First-principles data

hexagonal TaBeSi (space group P6_3/mmc)
functional: DFT-PBEsol
volume: 12.6 Å³/atom

SbNH3Cl5 (space group P1)
functional: optB86b-vdW
volume: 21.1 Å³/atom

tetragonal Co2HoSi2 (space group I4/mmm)
functional: DFT-PBE
volume: 14.6 Å³/atom

rhombohedral perovskite NbKO3, uniaxial strain ε = -0.5% along [0001]
functional: DFT-PBEsol
volume: 12.8 Å³/atom
experimental value: unstrained NbKO3 (P4mm): volume = 12.98 Å³/atom (diffraction)

orthorhombic ScYB4 (space group Pmmm)
functional: DFT-PBEsol
volume: 10.9 Å³/atom

BN (space group F-43m), -1% biaxial strain in the (110) plane
functional: PET-MAD-S 1.6 (machine-learned potential)
volume: 5.8 Å³/atom
experimental value: unstrained BN (F-43m): volume = 5.91 Å³/atom (diffraction)

monoclinic SrBa2Te4 (space group C2/m)
functional: r²SCAN+rVV10
volume: 41.5 Å³/atom

trigonal CuLuTe2 (space group P3m1)
functional: r²SCAN+rVV10
volume: 26.9 Å³/atom

LiLuP2Se6 (space group P-31c)
functional: r²SCAN+rVV10
volume: 24.7 Å³/atom

xenotime YPO4 (space group I41/amd)
functional: DFT-PBE
volume: 12.3 Å³/atom
experimental value: volume = 11.87 Å³/atom (diffraction)

AlGeS (space group R-3m)
functional: DFT (r2SCAN)
volume: 22.8 Å³/atom

rhombohedral Y2C (space group R-3m), at a pressure of 6 GPa
functional: PW91
volume: 21.1 Å³/atom
experimental value: Y2C (R-3m) at ambient pressure: volume = 22.71 Å³/atom (diffraction)

MgSiTe3 (space group Fdd2)
functional: r²SCAN+rVV10
volume: 32.4 Å³/atom

B2 RbBr
functional: DFT (LDA)
volume: 31.3 Å³/atom
experimental value: RbBr (Fm-3m): volume = 40.65 Å³/atom (diffraction)

PtCu3 (space group Pm-3m), -1.2% uniaxial strain along [001]
functional: DFT-PBEsol
volume: 12.3 Å³/atom

tetragonal Pt2NiFe (space group P4/mmm)
functional: r²SCAN+rVV10
volume: 13.4 Å³/atom

triclinic Cs3NiO5C (space group P-1)
functional: r²SCAN+U
volume: 21.9 Å³/atom

cubic BiCs3 (space group Fm-3m)
functional: DFT-PBEsol
volume: 48.5 Å³/atom

Na2BeGeO4 (space group Pc)
functional: DFT (r2SCAN)
volume: 11.3 Å³/atom

Al2AsP (space group P-4m2)
functional: GFN1-xTB (tight binding)
volume: 21.4 Å³/atom

rock-salt NaF (space group Fm-3m), at 3 GPa
functional: DFT-PBEsol
volume: 11.8 Å³/atom
experimental value: NaF (Fm-3m) at ambient pressure: volume = 12.44 Å³/atom (303 K, diffraction)

CaCu2SnSe4 (space group I222)
functional: DFT (r2SCAN)
volume: 24.7 Å³/atom

tetragonal CrRbF3 (space group P4/mbm)
functional: r²SCAN+U
volume: 15.3 Å³/atom

cubic MoNb3 (space group Fm-3m)
functional: PET-OMAD-S (machine-learned potential)
volume: 16.9 Å³/atom

Sc2NiRh (space group Fm-3m)
functional: DFT-PBE
volume: 16.5 Å³/atom

Zn2Ru5Se10S2 (space group Pmn21)
functional: DFT (r2SCAN)
volume: 18.6 Å³/atom

hexagonal CuCo (space group P-6m2), (11-20) plane strained biaxially by -0.8%
functional: SevenNet-l3i5 (machine-learned potential)
volume: 11.3 Å³/atom

hexagonal La2O2S
functional: r²SCAN+rVV10
volume: 19.7 Å³/atom
experimental value: volume = 19.70 Å³/atom (diffraction)

La2RhIn (space group P4/mmm)
functional: r²SCAN+rVV10
volume: 26.4 Å³/atom

wurtzite ZnS (space group P6_3mc), uniaxial strain ε = -0.5% along [0001]
functional: PET-OMat-S (machine-learned potential)
volume: 20.2 Å³/atom
experimental value: unstrained ZnS (P63mc): volume = 19.81 Å³/atom (diffraction)

TiSiN (space group I-4m2)
functional: DFT (r2SCAN)
volume: 11.3 Å³/atom

B1 KBr
functional: DFT-PBEsol
volume: 35.2 Å³/atom
experimental value: volume = 35.69 Å³/atom (diffraction)